- Na2TiOS2 (space group P21/c): r2SCAN with spin–orbit coupling energy separation of the spin-split valence bands 0.00 meV, linear-in-k valence-band spin-splitting parameter 0.00 eV Å, SOC-induced conduction-band spin splitting 0.00 meV, spin-splitting coefficient α for conduction electrons 0.00 eV Å
- Cu3P4S3Br3 (space group #62), hydrogen in an interstitial position: r2SCAN with HSE06 band edges (+1/0) level relative to the valence band maximum 0.75 eV, donor ionization energy (+1/0) 1.95 eV, acceptor ionization energy (0/-1) 1.62 eV, (0/-1) level's depth below the conduction band minimum 1.09 eV
- Pd5PbSi (space group #123): r2SCAN plasma energy ħω_p 3.27 eV, Fermi-surface rms average of v_F 6.72 ×10⁵ m/s, ρ_0 × λ 33.0 ×10⁻¹⁶ Ω m², lowest plasma frequency ω_p 3.19 eV, max. plasma freq. 3.44 eV, ρλ product along the best axis 27.7 ×10⁻¹⁶ Ω m²
- NaAlSiS4 (space group #63): r2SCAN mean Bader basin volume V_Bader of Na 9.5 Å^3, mean Bader basin volume V_Bader of Al 5.4 Å^3, mean Bader basin volume V_Bader of Si 5.8 Å^3, mean Bader basin volume V_Bader of S 33.7 Å^3
- CuBO2 (space group #122): r2SCAN (remark: signs depend on the cell's orientation) piezoelectric tensor component e14 -0.06 C/m², piezoelectric tensor component e36 -0.61 C/m²
- Ac2PH2Br (space group #164): HSE06 theoretical band-gap energy 2.28 eV
- V2O5 (space group #62), electron carriers: HSE06 with spin–orbit coupling S at carrier concentration 1e+18 cm⁻³ and T = 300 K -694 μV/K, S at carrier concentration 1e+19 cm⁻³ and T = 300 K -495 μV/K, S at carrier concentration 1e+20 cm⁻³ and T = 300 K -300 μV/K, S at carrier concentration 1e+21 cm⁻³ and T = 300 K -124 μV/K
- CsYS2 (space group #166): r2SCAN lowest Γ-point phonon frequency excluding acoustic modes (imaginary reported as negative) 62.47 cm⁻¹, average lattice thermal conductivity at 300 K 3.826 W/(m·K), in-plane (⊥ c) lattice thermal conductivity at 300 K 4.290 W/(m·K), c-axis phonon thermal conductivity κ_ph at T = 300 K 2.899 W/(m·K), isotopically pure lattice thermal conductivity κ_pure at 300 K, averaged over x, y and z 3.835 W/(m·K)
- V2FeNiGe2 (space group #115): r2SCAN theoretical density 7.25 g/cc, energy relative to competing phases 42 meV atom⁻¹, E_coh per atom 4.69 eV atom⁻¹
- InI(001) with a ZnCl2(010) overlayer, coincidence cell 2: r2SCAN+rVV10 with HSE06 band edges valence band lineup (ZnCl2 measured from InI) -2.98 eV, conduction band lineup (ZnCl2 measured from InI) 1.17 eV
- Pb3O4 (space group #55), hole transport: r2SCAN with spin–orbit coupling peak relaxation-time-normalized power factor at 300 K 3.4 ×10¹⁰ W/(m K² s), peak relaxation-time-normalized power factor at 600 K 12 ×10¹⁰ W/(m K² s), peak relaxation-time-normalized power factor at 900 K 21 ×10¹⁰ W/(m K² s)
- (010) Sc3SiSe2 surface (space group #15), thickness t = 17.2 Å: r2SCAN+SOC (remark: doubtful: it includes the strain energy of another functional's geometry) surface energy γ 1.55 J m⁻²
- ZrNi2ZnAl4 (space group I4/mmm): r2SCAN 11 component of the elastic stiffness tensor in Voigt notation 241 GPa, 12 component of the elastic stiffness tensor in Voigt notation 63.3 GPa, 13 component of the elastic stiffness tensor in Voigt notation 82.4 GPa, 33 component of the elastic stiffness tensor in Voigt notation 227 GPa, 44 component of the elastic stiffness tensor in Voigt notation 95.6 GPa, 66 component of the elastic stiffness tensor in Voigt notation 87.6 GPa
- MgPtZn2 (space group #62): r2SCAN ε_1 at 633 nm -11, ε_2 at 633 nm 18
- CaLa2ZrO6 (space group R-3): PBEsol lowest Γ-point phonon frequency excluding acoustic modes (imaginary reported as negative) 88.74 cm⁻¹
- Cr3Si-type Nb3Al: r2SCANh Θ_D 216 K [experiment: Debye temperature = 283 K (calorimetric, low-temperature specific heat)]
- Rb8Sb2Po (space group #71): r2SCAN+rVV10 hull distance 0.0 meV atom⁻¹, E_coh per atom 2.01 eV atom⁻¹, theoretical density 3.80 g/cc, ΔH_f (incl. SOC) -0.653 eV atom⁻¹
- (001) Sc3AsTe surface (space group #11), Sc-terminated, with Te beneath: r2SCAN work function Φ 2.83 eV
- AgZn2WO6 (space group #14): HSE06 theoretical smallest direct band-gap energy E_g,dir 1.67 eV, theoretical band gap including spin-orbit coupling 1.51 eV
- CsLi2F3 (space group #139): r2SCAN formation enthalpy -3.05 eV atom⁻¹
- ZnAl2Te3Se (space group #1): r2SCAN (remark: signs depend on the cell's orientation) nonlinear optical coefficient d14 32.8 pm/V, nonlinear optical coefficient d32 5.26 pm/V, nonlinear optical coefficient d22 4.43 pm/V, nonlinear optical coefficient d31 -4.39 pm/V, nonlinear optical coefficient d23 3.48 pm/V, nonlinear optical coefficient d12 2.20 pm/V
- Cs3Zr2I9 (space group #194): r2SCAN+rVV10 conduction-band effective mass parallel to the ab plane 1.7 m_e, electron effective mass along c 4.3 m_e
- Nb2MoO8 (space group #1): r2SCAN 24 component of the elastic stiffness tensor in Voigt notation -2.6 GPa, 25 component of the elastic stiffness tensor in Voigt notation 0.1 GPa, 26 component of the elastic stiffness tensor in Voigt notation -0.4 GPa, 34 component of the elastic stiffness tensor in Voigt notation 1.3 GPa, 35 component of the elastic stiffness tensor in Voigt notation -0.1 GPa, 36 component of the elastic stiffness tensor in Voigt notation -4.0 GPa
- CoSnO3 (space group #161): r2SCAN+U K/G 2.27, speed of sound (longitudinal) 6.78 km/s, v_t 3.57 km/s, average sound velocity 3.99 km/s, Θ_D 530 K, κ_min 1.5 W/(m·K)
- CaSc5S6 (space group C2/m): r2SCAN 44 component of the elastic stiffness tensor in Voigt notation 79.9 GPa, 55 component of the elastic stiffness tensor in Voigt notation 80.1 GPa, 66 component of the elastic stiffness tensor in Voigt notation 59.5 GPa, 15 component of the elastic stiffness tensor in Voigt notation -28.7 GPa, 25 component of the elastic stiffness tensor in Voigt notation 30.1 GPa, 35 component of the elastic stiffness tensor in Voigt notation -0.3 GPa
- TlYSnBr6 (space group #163): r2SCAN+rVV10 average Tl Bader charge 0.73 e, average Y Bader charge 2.08 e, average Sn Bader charge 1.22 e, average Br Bader charge -0.67 e
- α-quartz SiO2 (space group P3221), As on Si's site: PBE0 (+1/-1) level relative to the valence band maximum 4.78 eV
- β′-AgZn: AM05 electronic DOS in a window of about ±0.2 eV centered on the Fermi energy 0.242 states/eV per atom, average Fermi velocity 14.66 10⁵ m/s
- ordered Hg0.25Zn0.75Se0.5Te0.5 (space group #160), arsenic substitutional on selenium (next to 1 Hg and 3 Zn), x_As = 12.5%: HSE06 (remark: doubtful) theoretical largest energy gap near the Fermi level 0.714 eV, M_tot per cell 0.000 Bohr magnetons, largest on-site spin moment 0.000 Bohr magnetons
- MnNbOF5·4H2O (space group P21): r2SCAN+U+rVV10 formation enthalpy -1.93 eV atom⁻¹
- CaZn2 (space group #194): r2SCAN phonon energy ħω below which 50% of the resistivity ρ(77 K) arises 13 meV
- TlInCl4 (space group #141): r2SCAN+rVV10 average Tl Bader charge 0.80 e, average In Bader charge 1.68 e, average Cl Bader charge -0.62 e